With r²SCAN+U+rVV10, we obtain for NaWCl₆ (C2/c, #15) a density of states effective mass for electrons of 3.0 m0, a conduction band effective density of states Nc at 300 K of 1.3e+20 cm^-3, an energy separation to the next conduction band of the same spin of 0.14 eV, an effective mass of a hole (m*h) of 6.9 m0, a DOS effective mass m*_DOS (holes) of 5.9 m0 and an effective valence band density of states (300 K) of 3.6e+20 cm^-3.

With r2SCAN, we obtain for Ba₄Hf₃TiO₁₂ (Amm2, #38) a mean on-site force constant Φii of Ba of 106 N/m, a mean on-site force constant Φii of Hf of 357 N/m, a mean on-site force constant Φii of Ti of 366 N/m and a mean on-site force constant Φii of O of 168 N/m.

With HSE06+SOC, we obtain for GaGeAsS (P3m1) an intrinsic σ/τ at 900 K of 0.00093 ×10¹⁸ per Ω m s.

With r²SCAN with HSE06 band edges, we obtain for an interstitial Na atom in bixbyite Sc₂O₃ (remark: further charges may be stable) a ZPL position for hole capture by a center of charge 0 of 4.92 eV, a relaxation energy for hole capture in charge state 0 of 1.08 eV, an average vibrational quantum for hole capture by a center of charge 0 of 60 meV, a lower bound on the HR factor for hole capture at charge 0 of 17.8, a classical hole capture barrier from the configuration coordinate diagram (initial charge 0) of 3.43 eV and a peak photon energy emitted if hole capture by the 0 charge state is radiative of 3.84 eV.

Calculations on ScNiRuSi₂ (I4̄m2, #119) with r2SCAN yield a ρ × λ (worst axis) of 16.6 ×10⁻¹⁶ Ω m².

Calculations on KNaMg2F6 (Fm-3m) with r²SCAN+rVV10 yield a net magnetization of 0.00 μB/atom.

With r2SCAN, we obtain for MgCu₅ (P6̄2m, #189) an absorption cross section per unit volume of a small sphere in water from 400 to 700 nm of 24 μm²/μm³ and an absorption cross section per unit volume of a small sphere in water from 700 to 1350 nm of 1.9 μm²/μm³.

Calculations on Ag₃Mg₂(PO₄)₃ (C2/c, #15) with r2SCAN yield an energy above the convex hull of 3 meV per atom, a cohesive energy of 4.83 eV/atom and a density ρ of 4.80 g cm⁻³.

Calculations on ZnFeSi₂O₆ (C2/c, #15) (calculated at 600 K) with r²SCAN+U yield a lattice thermal conductivity of 3.1 W/mK, a lattice contribution to thermal conductivity in the isotopically pure limit of 3.1 W/mK, a phonon thermal conductivity for a grain size of 100 nm of 2.7 W/mK, a lattice component of thermal diffusivity of 0.95 mm²/s, a CV per unit volume of 3.21 MJ/(m³ K) and an anharmonic phonon line width in % of frequency (heat-capacity-weighted average) of 4.5.

With r²SCAN+rVV10, we obtain for Bi₃SbTe₆ (R3̄m, #166) an ab-plane hole mass of 0.16 m0 and an effective hole mass along the crystallographic c axis of 0.49 m0.

Calculations on a film of orthorhombic Cs₂P₃(111) on cubic Ge(111) with r²SCAN+rVV10 yield an interface separation energy of 0.570 J/m², a shortest distance across the interface of 2.50 Å and an interfacial dipole of -2.71 eV.

Calculations on RbMnNpBr₆ (P3̄1c, #163) with r²SCAN+U yield an energy above the convex hull of 37 meV per atom and a density ρ of 4.11 g cm⁻³.

When WSe2 (P63/mmc) is measured, the surface electron affinity is 4 eV (n-type). With HSE06, we obtain for the (0001) surface of WSe2 (P-6m2) (ending in Se over W, Se, Se, W, Se and Se, from the bulk band edges) a surface electron affinity (EA) of 3.63 eV.

Experimentally, MgPt7 (Fm-3m) has a formation enthalpy of -0.2736 eV/atom (powder, 298 K, solution calorimetry in liquid tin). Calculations on MgPt₇ (Fm3̄m, #225) with r2SCAN yield a formation energy of -0.35 eV/atom.

Calculations on Zr₄PtC₂ (Cmcm, #63) with r2SCAN yield a Zr 4d partial density of states at the Fermi level per eV per Zr atom of 0.54, a Pt 5d partial density of states at the Fermi level per eV per Pt atom of 0.22 and a C 2p partial density of states at the Fermi level per eV per C atom of 0.11.

Calculations on Ca₄AuSn₃ (P4/mmm, #123) with r2SCAN yield a hyperbolic spectral bandwidth Δ(ħω) of 0.00 eV and an average interband contribution to Im(ε) in the 800–2500 nm range of 24.

Calculations on Fe2As3P (Pm) with r2SCAN yield an energy spacing of the two uppermost valence bands of 0.06 eV.

In the lab, LaNbO4 (C2/c) shows an optical gap of 4.35 eV (from a fit that allows for excitons, at an unstated temperature, by diffuse reflectance, on a powder). With HSE06, we obtain for LaNbO₄ (I4₁/amd, #141) a calculated bandgap energy of 5.74 eV.

Calculations on Ca3AlAs3 (Pnma) with r2SCAN yield a single-axis rms displacement u_rms (Ca, 0 K) of 0.053 Å, a single-axis rms displacement u_rms (Al, 0 K) of 0.053 Å and a single-axis rms displacement u_rms (As, 0 K) of 0.043 Å.

With r²SCAN+rVV10, we obtain for Cu3Au(111) on LaOCl(001) (matlockite structure) an equilibrium interface separation deq of 2.79 Å.

With r2SCAN, we obtain for YCu₃Al₄O₁₂ (Im3̄, #204) an average volume per atom of 9.0 Å3/atom.

With r2SCAN, we obtain for Ca₄Au (Pm3̄m, #221) an imaginary part of the dielectric constant due to interband transitions at 0.5 eV of 37, an imaginary part of the dielectric constant due to interband transitions at 0.75 eV of 34, an imaginary part of the dielectric constant due to interband transitions at 1 eV of 27, an imaginary part of the dielectric constant due to interband transitions at 1.25 eV of 21, an imaginary part of the dielectric constant due to interband transitions at 1.5 eV of 17 and an imaginary part of the dielectric constant due to interband transitions at 2 eV of 6.8.

Experimentally, Cu3Nb2O8 (P-1) has a band gap of 2.5 eV (film, 145 nm, 295 K, UV-vis absorption edge). With HSE06, we obtain for Cu₃Nb₂O₈ (P1̄, #2) a calculated Eg (direct) of 3.35 eV.

Calculations on BaCaMg (Imma, #74) with r2SCAN yield a local magnetic moment on Ca of 0.04 Bohr magnetons and a local magnetic moment on Mg of -0.07 Bohr magnetons.

With PBEsol, we obtain for V₅Al₂ (100) (C2/m, #12) (9.1 Å thick film) a γ_surf of 2.55 J/m².

Calculations on the (110) surface of Cs2TlRuF6 (Fm-3m) (6.5 Å film) with r²SCAN+D3(BJ)-ATM yield a surface electron affinity (EA) of 2.95 eV.

Calculations on CaNiPdO₄ (Imma, #74) with HSE06 yield a calculated Eg (direct) of 1.79 eV.

With r²SCAN+rVV10 with HSE06 band edges, we obtain for Mn on Sn's site in ZnSnSbAs (Cc) (in the growth that favours it most) (remark: further charges may be stable) an E_f(q = -2, EF = E_VBM) of 1.43 eV.

Calculations on CaMnO₃ (Imma, #74) with r²SCAN+U shifted to the HSE06 gap yield a long-wavelength refractive index of 2.57, an electronic contribution to the dielectric constant of 6.61, a n(589 nm) of 2.88, a Δn(λ → ∞) of 0.030, a 589 nm birefringence of 0.056 and an absorption threshold for vertical transitions at α = 1 μm⁻¹ of 2.65 eV.

As measured, VCl3 (R-3) has a = 6.045, c = 17.45 Å (X-ray diffraction). With rVV10, we obtain for VCl₃ (R3̄, #148) an a-axis lattice constant of 5.998 Å and a c of 17.149 Å.

Calculations on Ti₂VC₃ (100) (I4/mmm, #139) (4.5 Å thick film) with MGGAC yield a WF of 4.17 eV.

Calculations on Sc₃As₂ (013) (Pnma, #62) with r2SCAN (remark: on (013), with the saddle 0.59 eV below the gas) yield a NH₃ dissociation barrier starting from the gas-phase molecule at the r2SCAN level of 0.00 eV.